Calculated properties

- 1T-TiSSe, sheet, 2 layers: rVV10 cleavage energy 0.45 J/m2
- trigonal barium silicide (P-3m1, #164): PET-OMat-S (machine-learned potential) ΔEf -0.34 eV atom⁻¹; vs experimental value: BaSi2 (Pnma): formation enthalpy -140 kJ/mol (powder, Knudsen effusion vapour pressures)
- lanthanum rhodium oxide (Pnma, #62), temperature: 300, mass of: La, mass: 209.0: Boltzmann equation in PET-OMat, on a structure that the potential relaxed and DFT didn't, with La's mass set to 209 coherence fraction κC/κL at 300 K (MLIP, BTE, one element's mass changed) 8 %, MLP-BTE ratio of four-phonon to total scattering for heat-conducting modes at T = 300 K, with the mass of one atomic species altered 9 %, mean free path above which phonons carry half of the heat at 300 K (Boltzmann transport equation, machine-learned potential, altered mass for one element) 18.7 nm
- Si₂PF₁₁ (P3m1, #156): G0W0 with the Bethe-Salpeter equation (from r2SCAN) lowest G₀W₀-BSE excitation energy at Q = 0 8.26 eV, calculated excitonic binding energy entering the optical bandgap 2.99 eV
- D022 niobium trialuminide, at 10 GPa: r²SCAN (remark: doubtful) electron-phonon resistivity at 300 K 16.0 μΩ cm
- BP₃N₆ (P6₃/m, #176): r²SCAN net spin moment 0.00 μ_B/atom
- Cd₄CsP₃ (P4/mmm, #123), temperature: 300: PET-OMAD, anharmonic (SCPH) (on a structure that the potential relaxed and DFT didn't) minimum static SCPH frequency in the supercell at 300 K with a machine-learning interatomic potential 16 cm^-1, static-limit frequency of the lowest-lying mode that doubles the unit cell, from SCPH at 300 K with a machine-learned force field 16 cm^-1, static frequency of the lowest Γ-point optical phonon, if polar, at 300 K from SCPH with a machine-learned potential 38 cm^-1, anharmonicity measure σ^A at 300 K (SCPH, MLIP) 0.36, vibrational free energy at 300 K from SCPH with a machine-learned potential -52.6 meV/atom, onset temperature of phonon stability (SCPH, ML potential) 0.0 K
- niobium monophosphide (P-6m2, #187): r²SCAN density of states N(E) averaged over approximately EF ± 0.2 eV 0.219 states/eV per atom, Fermi velocity averaged over the Fermi surface 3.408 10⁵ m/s, Drude plasma energy ħω_p averaged over directions 2.189 eV, Drude plasma frequency for light polarized in the basal plane 1.929 eV, Drude ħω_p (c-axis component) 2.634 eV, directionally averaged resistivity–mean free path product 44.69 10⁻¹⁶ Ω m²
- CdSrS₂ (Pnma, #62): r²SCAN ρ_calc 4.47 g/cm³, cohesive energy (E_coh) 3.78 eV atom⁻¹
- Pd₂CdF₆ (P2₁2₁2, #18): r²SCAN ρ_calc 5.78 g/cm³, energy above the convex hull of competing phases 41 meV/atom, cohesive energy (E_coh) 3.35 eV atom⁻¹
- SnF4 (I4/mmm): HSE calculated bandgap 5.67 eV
- titanium diboride (P6/mmm, #191), on the lattice of ZrB2: PET-OMAD-S (machine-learned potential) lowest Γ-point phonon frequency excluding acoustic modes (imaginary reported as negative) 366.0 cm^-1
- cubic BaF2 (Fm-3m), -1.2% uniaxial strain along [001]: WC mean atomic volume 19.5 Å^3/atom; vs experimental value: unstrained BaF2 (Fm-3m): volume 19.86 Å³/atom (diffraction)
- chromic arsenate (P-42₁m, #113): r2SCAN+U min(E_non-FM) − EFM -19 meV per magnetic atom
- Li3B3N4 (Pbcm): r2SCANh ΔEf -1.02 eV atom⁻¹
- Al₂GaIn₃As₂Sb₄ (C2, #5): r²SCAN average bond length from In to its 6 closest atoms 3.023 angstrom, average bond length from Ga to its 6 closest atoms 2.911 angstrom